Simulation summary

Calculations on the Ni-Pd-Zn compound Ni15PdZn4 [P4/mmm, #123] with r2SCAN yield a μ0M of 0.40 T and a spin polarization at the Fermi level of -61 %. Calculations on F5KN [C2/m, #12] with r²SCAN+rVV10 yield a μ0M of 0.11 T. Calculations on Cd2SeTe3Zn2 [C2, #5] with r²SCAN + SOC yield an intrinsic σ/τ along the most conductive axis at 600 K of 4.8e-05 ×10¹⁸ per Ω m s, an intrinsic σ/τ along the most conductive axis at 900 K of 0.0036 ×10¹⁸ per Ω m s, a second-highest principal conductivity over scattering time at 600 K without doping of 4.5e-05 ×10¹⁸ per Ω m s, a second-highest principal conductivity over scattering time at 900 K without doping of 0.0035 ×10¹⁸ per Ω m s, a σ/τ (no doping, third principal direction, T = 600 K) of 4.2e-05 ×10¹⁸ per Ω m s and a σ/τ (no doping, third principal direction, T = 900 K) of 0.0033 ×10¹⁸ per Ω m s. With r2SCAN, we obtain for the Sc-Ni-Cu compound Sc2NiCu [P4/mmm, #123] a C11 of 167 GPa, a C12 of 71.7 GPa, a C13 of 80.0 GPa, a C33 of 158 GPa, a C44 of 48.9 GPa and a C66 of 39.6 GPa. Calculations on ordered Mg0.5Zn0.5Te [Cm, #8] with r²SCAN+rVV10 yield a spontaneous polarization of 47.2 μC/cm2, a switching energy barrier ΔE (upper limit) of 206 meV per atom, a polar well depth ΔE per atom (upper bound) of 74.4 meV per atom, an intrinsic coercive field Ec (upper bound) of 70.8 MV/cm and an energy of the nonpolar reference structure relative to the polar phase of 74.4 meV per atom. With r2SCAN, we obtain for the Ca-Zn-Al compound CaZn5Al7 [Imm2, #44] a Bader partial charge averaged over Ca sites of 1.32 e, a Bader partial charge averaged over Zn sites of -0.66 e and a Bader partial charge averaged over Al sites of 0.28 e. With r2SCAN, we obtain for ZnBeS2 [Cm] a C44 of 45.7 GPa, a C55 of 54.9 GPa, a C66 of 41.3 GPa, a C15 of 15.6 GPa, a C25 of -5.8 GPa and a C35 of -4.0 GPa. Calculations on VNiSi2 [Immm] with r2SCAN yield a ρ of 5.67 g cm⁻³, an energy above the convex hull of competing phases of 54 meV per atom, an E_coh per atom of 5.14 eV per atom and a DOS at the Fermi level of 0.29 per eV per atom. Calculations on magnesium cobalt fluoride (MgCoF4) [I4_1md, #109] with HSE06 yield a largest magnitude of the magnetisation integrated over one Co-centred atomic sphere of 2.65 Bohr magnetons. With r2SCAN, we obtain for Al2Ca4O11Si2 [C2, #5] a linear pressure coefficient of Eg of 31.8 meV/GPa, a calculated bandgap volume deformation potential αV of -4.88 eV, a calculated hydrostatic deformation potential of the lowest direct gap (dE/d ln V) of -4.81 eV and an incompressibility K of 153 GPa. With r²SCAN+rVV10, we obtain for γ′-vanadium pentoxide [Pnma, #62] a V/N of 13.1 Å³/atom. Experiment gives V2O5 (Pmmn) a volume of 12.65 Å³/atom (diffraction). Calculations on rubidium manganese bromide (Rb4MnBr7) [C2/m, #12] with r²SCAN+U+rVV10 yield a Rb 4p orbital occupancy per atom of 6.0, a centre of gravity of the occupied Rb 4p states with respect to the top of the valence band of -9.24 eV, a Mn 3d orbital occupancy per atom of 5.2, a centre of gravity of the occupied Mn 3d states with respect to the top of the valence band of -3.74 eV, a Br 4p orbital occupancy per atom of 5.6 and a centre of gravity of the occupied Br 4p states with respect to the top of the valence band of -1.19 eV.